## Fddd TiSi2(111) on Pnma YScO3(001)
r2SCAN+rVV10 results
shortest distance across: 1.70 Å
interface dipole: 1.55 eV

## Ga2Te2Se (Cc)
r2SCAN+rVV10 results
gap slope with pressure: -71.9 meV/GPa
computed gap slope with log volume: 2.15 eV
computed least direct gap slope with log volume: 2.15 eV
hydrostatic bulk modulus: 29.8 GPa
experiment: Ga2Te2Se (defect zincblende, periodic 2D vacancy structures, F-43m): bulk modulus = 45 GPa (powder, 300 K, high-pressure X-ray diffraction in diamond anvil cell)

## Mg2ScNbO6 (C2/m, monoclinic)
HSE06+BSE results
refractive index at 589 nm with excitons: 2.281

## Zr3Cr2Ga6 (Pmmn, orthorhombic), j: 0.85, double counting: fixed, bands: pbesol, kelvin: 600
PBEsol+DMFT at 600 K with J = 0.85 eV and a fixed double counting results
magnetic ions' share of the states at the poorer edge of the gap by DMFT, taken as 0 if there is no gap or a wide band sets it: 0.00 %

## LiPdPSe4 (I4/mcm, tetragonal)
r²SCAN results
formation energy: -0.5 eV/atom

## FeMoO4 (Cc, monoclinic)
r2SCAN+U results
net magnetic moment: 0.0 μB/atom

## ErZnGa (P6_3mc, hexagonal)
r²SCAN results
field gradient Vzz (Zn): 3.83 ×10²¹ V/m²
field gradient's asymmetry (Zn): 0.00
quadrupole coupling size (Zn): 11.3 MHz
highest NQR line (Zn): 3.39 MHz
field gradient Vzz (Ga): 4.20 ×10²¹ V/m²
field gradient's asymmetry (Ga): 0.00

## Sr7LaPt2 (R-3m)
r²SCAN results
remark: with spin-orbit coupling
energy above competing phases: 54 meV/atom

## LiAg3Ru2O6 (C2/m, monoclinic)
r²SCAN results
permittivity at 633 nm (ε1): 13
permittivity at 633 nm (ε2): 4.3

## Pb2PdCl6 (P2_1/c, monoclinic), valence-band holes
r2SCAN+SOC results
remark: The undoped crystal's own electrons and holes change the coefficient by 10 μV/K or more up to 10¹⁸ per cm³ at 900 K, and the second set's often at heavier doping and lower temperature too. Those values hang on the gap, and on giving electrons and holes the same relaxation time. r2SCAN usually makes a gap too narrow. HSE06 gives these bands a gap of 2.83 eV
Seebeck coefficient at 900 K (doping 1e+18 per cm³): 759 μV/K
Seebeck coefficient at 900 K (doping 1e+19 per cm³): 571 μV/K
Seebeck coefficient at 900 K (doping 1e+20 per cm³): 372 μV/K
Seebeck coefficient at 900 K (doping 1e+21 per cm³): 169 μV/K

## α-CaSiO3 (C2/c, monoclinic)
r²SCAN results
rms displacement at 298 K (Ca, a): 0.095 Å
rms displacement at 298 K (Ca, b): 0.098 Å
rms displacement at 298 K (Ca, c): 0.082 Å
rms displacement at 298 K (Si, a): 0.074 Å
rms displacement at 298 K (Si, b): 0.074 Å
rms displacement at 298 K (Si, c): 0.068 Å

## In2Ga2S3Se (P3m1, trigonal), at p = 1.5 GPa
r2SCAN50 results
computed smallest direct gap: 4.284 eV